{"compound": "B2 IrAl", "space_group": "#221", "system": "under biaxial strain of -1.5% in the (001) plane, other dimensions fixed", "method": "optB86b-vdW", "remark": "doubtful", "mean Fermi speed [10⁵ m/s]": 3.746}
{"compound": "beta-GaSe", "system": "under biaxial strain of +1.6% in the (0001) plane, other dimensions fixed", "measured": "unstrained GaSe (P63/mmc): smallest direct gap 1.97 eV (powder, diffuse reflectance)", "method": "HSEsol", "calculated E_g^dir [eV]": 1.296}
{"compound": "NbMo", "space_group": "#35", "method": "PET-OMat-S (machine-learned potential)", "bulk elastic modulus [GPa]": 208}
{"compound": "BaHgO2", "space_group": "#166", "method": "PBEsol", "lowest zone-centre optic mode frequency (negative when imaginary) [cm⁻¹]": 76.00, "average ε_∞": 3.728, "κ_L perpendicular to c at 300 K [W/mK]": 5.770, "static refractive index n(0) averaged over directions": 1.931, "n_e − n_o": 0.293}
{"compound": "Li2Pd3As2O12", "space_group": "#10", "method": "r²SCAN", "E_form [eV per atom]": -1.1}
{"compound": "LiV4N5", "space_group": "#12", "method": "PBEsol", "E_form [eV per atom]": -1.2}
{"compound": "LiMnGa2O5", "space_group": "#12", "system": "double counting: following, kelvin: 600", "method": "PBEsol+DMFT at 600 K, paramagnetic", "E_g (DMFT, paramagnetic) [eV]": 2.5, "maximum persistent local magnetic moment along one axis in the paramagnetic state (DMFT) [μB]": 3.9, "maximum instantaneous local moment along a single axis (DMFT) [μB]": 3.99}
{"compound": "polar o-HfO2 (+2 Si, −2 Hf, −1 O), q = +2, config. 440022", "method": "PBEsol", "E_rel (start = 0) [eV]": -0.07}
{"compound": "zinc-blende Si0.5Ge0.5", "method": "PBEsol", "remark": "doubtful", "α_V/3 (300 K) [10⁻⁶/K]": 4.241}
{"compound": "SnS2", "space_group": "#122", "measured": "SnS2 (CdI2 type, P-3m1): smallest direct gap 2.88 eV (single crystal, forbidden direct transitions, optical absorption)", "method": "r²SCAN", "calculated lowest direct bandgap [eV]": 2.34}
{"compound": "Sr2NiPoO6", "space_group": "P21/c", "method": "r2SCAN+U", "maximum on-site magnetic moment [μB]": 1.66, "magnetic polarization J [T]": 0.00, "FM stabilisation energy against the most favourable competing order [meV per magnetic atom]": -37}
{"compound": "Ti3V3Si2B", "space_group": "#189", "method": "r²SCAN", "density [g cm⁻³]": 4.98, "energy relative to competing phases [meV atom⁻¹]": 39, "atomization energy per atom [eV per atom]": 5.50, "electronic density of states at the Fermi level N(E_F) [per eV per atom]": 0.62}